Calculated properties

Calculations on La₂CoTiO₆ (P2₁/c, no. 14) with HSE06 hybrid DFT yield a calculated band gap of 3.8 eV. With r²SCAN+rVV10, we obtain for Rb2OsCl4F2 (I4/mmm) a total magnetic moment per atom of 0.0 μB/atom. Calculations on a film of HfO₂(010) (Pbca) on NiWO₄(120) with r²SCAN+rVV10 yield a W_sep of 1.57 J/m2, a minimum interfacial distance of 1.94 Å and an interface dipole barrier of 0.419 eV. Calculations on CrRh2S4 (P4122) with r2SCAN meta-GGA yield a mean Bader charge on chromium atoms of 1.35 e, a mean Bader charge on rhodium atoms of 0.51 e and a mean Bader charge on sulfur atoms of -0.59 e. Calculations on TaNi₂Pt (I4̄m2, no. 119) with r2SCAN meta-GGA yield a spectral extent of optical hyperbolicity of 0.00 eV and an interband ε2 averaged over 800–2500 nm of 19. With r2SCAN meta-GGA, we obtain for ZnAl₂Se₃S (Cm, no. 8) an average bond length from Se to its 3 closest atoms of 2.421 Å and an average bond length from S to its 3 closest atoms of 2.309 Å. Calculations on CsCuCl₃ (P6₁22, no. 178) with r²SCAN+rVV10 yield a ∂Eg/∂p of -122 meV/GPa, a calculated bandgap volume deformation potential αV of 2.36 eV, a calculated V(∂Eg^dir/∂V) of 2.09 eV, a log-log slope of magnetic moment versus volume of 0.11 and a bulk modulus of 19.3 GPa. Experimentally, it has a bulk modulus of 17 GPa (distorted hexagonal perovskite, 300 K, synchrotron powder XRD in diamond anvil cell). With DD-RSH-CAM, we obtain for V_Cr in AgBiCr₂O₈ (I4̄, no. 82) (Wyckoff position 2d (0, 0.5, 0.75)) (remark: By its imaginary polar vibration the perfect crystal would distort at 0 K, and these numbers are for the undistorted form) a (+2/+1) thermodynamic transition level above the valence band edge of 0.44 eV, a (+2/+1) thermodynamic transition level below the conduction band edge of 2.86 eV, a (−2/−6) thermodynamic transition level above the valence band edge of 2.17 eV and a (−2/−6) thermodynamic transition level below the conduction band edge of 1.13 eV. With r²SCAN+SOC, we obtain for BaSc2Zn2 (Cmmm) an average DOS within approximately ±0.2 eV of the Fermi level of 1.173 states/eV per atom. Calculations on NaEu(C₂O₄)(SO₃)·3H₂O (P1̄, no. 2) with r²SCAN+rVV10 yield a formation energy of -1.5 eV atom⁻¹. With r²SCAN+rVV10, we obtain for LaBiOTe₂ (P4/nmm, no. 129) an ab-plane effective electron mass of 0.13 m₀ and an electron effective mass along c of 26 m₀. Calculations on Ca₅(AsO₄)₃F (P1̄, no. 2) with r2SCAN meta-GGA yield an electron Fröhlich coupling constant of 2.89, an e⁻ polaron binding energy of 156 meV, a conduction-band polaron mass of 0.91 m₀ and an effective longitudinal optical phonon frequency of 52 meV. Calculations on Ba₂Sn₂Sb₂As (C2/m, no. 12) with r²SCAN+rVV10 yield a principal EFG component Vzz at the Ba site of -3.75 ×10²¹ V/m², a barium electric field gradient (EFG) asymmetry parameter of 0.05, a magnitude of e²qQ/h at the Ba site of 21.4 MHz, a highest Ba NQR frequency of 10.7 MHz, a principal EFG component Vzz at the Sn site of 5.81 ×10²¹ V/m² and a tin electric field gradient (EFG) asymmetry parameter of 0.23. With r2SCAN meta-GGA, we obtain for Fe2O3 (R-3c) (remark: doubtful: the run may have ended in a false, metastable or unconverged electronic or spin state) a softest optical mode frequency at q = 0 (negative if unstable) of -591.4 cm⁻¹. With r²SCAN+rVV10, we obtain for ordered SnTe₀.₂₅S₀.₇₅ (210) (Pm3̄m, no. 221) (remark: perhaps lowered by a distortion) a specific surface energy of 0.2 J/m2. With r²SCAN+SOC, we obtain for electrons in InAsSe₃ (Cmc2₁, no. 36) (remark: The undoped crystal's own electrons and holes change the coefficient by 10 μV/K or more up to 10¹⁸ per cm³ at 900 K, and the second set's often at heavier doping and lower temperature too. Those values hang on the gap, and on giving electrons and holes the same relaxation time. r2SCAN usually makes a gap too narrow. HSE06 gives these bands a gap of 1.12 eV) a maximum S²σ/τ at room temperature of 12 ×10¹⁰ W/(m K² s), a maximum S²σ/τ at 600 K of 38 ×10¹⁰ W/(m K² s) and a maximum S²σ/τ at 900 K of 65 ×10¹⁰ W/(m K² s). With r²SCAN with HSE06 band edges, we obtain for Nb_Hf in ordered Hf₀.₈₇₅Zr₀.₁₂₅O₂ (P1, no. 1) (Wyckoff position 1a (0.02, 0.02, 0.5)) an unpaired-spin count for q = +1 of 0.00, an unpaired-spin count for q = 0 of 1 and an unpaired-spin count for q = -1 of 2. Calculations on Cs4Cu3F10 (C2/m) with r²SCAN+U yield a formation energy of -2.5 eV atom⁻¹. Calculations on Ca_Na in Fr₂NaAlCl₆ (Fm3̄m, no. 225) (on 1 of 4 sublattice sites) with HSE06 hybrid DFT yield a calculated largest spacing between adjacent energy levels near the Fermi level of 5.117 eV and a calculated gap between the highest occupied and lowest unoccupied levels of 0.000 eV. Calculations on La₃Cu₃Bi₄ (I4̄3d, no. 220) with r²SCAN+rVV10 yield a compression modulus of 70 GPa. With LAK, we obtain for Ni_Ge in α-quartz GeO₂ (16.7% Ni substitution) a calculated gap between the highest occupied and lowest unoccupied levels of 0.434 eV. With r²SCAN+SOC, we obtain for holes in SrY2O4 (Pnma) a S at carrier concentration 1e+18 cm⁻³ and T = 300 K of 643 μV/K, a S at carrier concentration 1e+19 cm⁻³ and T = 300 K of 446 μV/K, a S at carrier concentration 1e+20 cm⁻³ and T = 300 K of 256 μV/K and a S at carrier concentration 1e+21 cm⁻³ and T = 300 K of 106 μV/K. Calculations on Sn₂P₂Te₅ (P3̄m1, no. 164) (at the lattice parameters of Ge₂P₂Te₅) with r²SCAN+rVV10 (remark: without LO-TO splitting) yield a highest-frequency Γ mode without LO–TO splitting of 263 cm⁻¹. Calculations on Li2RaSe2 (I4/mmm) with r2SCAN meta-GGA yield an effective mass of electrons of 0.56 m₀.